Computed values

According to r2SCAN+rVV10, CsCuCrF6 in Imma has a theoretical density of 4.47 g/cm3, a decomposition energy (negative if stable) of -19 meV per atom and an atomisation energy per atom of 4.32 eV/atom. According to rev-vdW-DF2, LiPbO(OH) in Pmn21 has a theoretical density of 6.70 g/cm3. According to r2SCAN, CsLaW₂O₈ in R-3, no. 148 has a volume of 19.9 Å³/atom. At the r2SCAN level, L12 ScAl₃ in Pm-3m, no. 221 ((110) in-plane biaxial strain of -1.5%) shows a theoretical bandgap of 0.00 eV. At the phonons alone in r2SCAN, at 300 K level, KPb2 in P63/mmc shows a r2SCAN electron mean free path at 300 K of 4.3 nm. According to PBEsol, Mg₃S₂Se in P3m1, no. 156 has a static εr of 7.0. According to PET-OMat-S (machine-learned potential), CaMg₂Sb₂ in P-3m1, no. 164 has a Tr(κL)/3 at 300 K of 4.293 W/mK, a basal-plane (⊥ c) lattice thermal conductivity at T = 300 K of 4.352 W/mK, a lattice thermal conductivity in the c direction at 300 K of 4.176 W/mK and an average lattice thermal conductivity of the isotopically pure crystal at 300 K of 4.333 W/mK. Experimentally, it has a thermal conductivity of 4.55 W/(m K) (polycrystal, 295 K, laser flash). At the r2SCAN0 level, KCaB₃O₃F₆ in P-6c2, no. 188 shows a formation energy of -3.23 eV/atom. At the r2SCAN level, AlB2-type ZrB₂ in P6/mmm, no. 191 (-0.8% [11-20] uniaxial strain) shows an electrical resistivity at 300 K of 5.1 μΩ cm. In the lab, unstrained ZrB2 (hexagonal, P6/mmm) shows a resistivity of 9.2 μΩ cm. At the r2SCAN+rVV10 level, Rb₂PdI₅ in C2/m, no. 12 shows a magnetic moment per atom of 0.00 μB per atom. According to PET-MAD, harmonic (on a structure that the potential relaxed and DFT didn't), CaCuSb in P6₃/mmc, no. 194 (element: Ca) has a frequency of the softest zone-centre optic mode with a machine-learning interatomic potential (negative when imaginary) of 58 1/cm, a highest Γ-point phonon frequency without LO-TO splitting (machine-learning potential) of 204 1/cm, a lowest vibrational wavenumber among modes that double the unit cell (machine-learned force field, negative when imaginary) of 45 1/cm, a wavenumber of the largest imaginary mode from a machine-learned force field (written as negative, 0 if absent) of 0 1/cm, an upper limit of the phonon spectrum predicted by an ML potential of 214 1/cm and an average vibrational frequency calculated with a machine-learned force field of 131 1/cm. At the r2SCAN+D3(BJ) level, B3 BeSe shows a volume of 17.0 Å³/atom.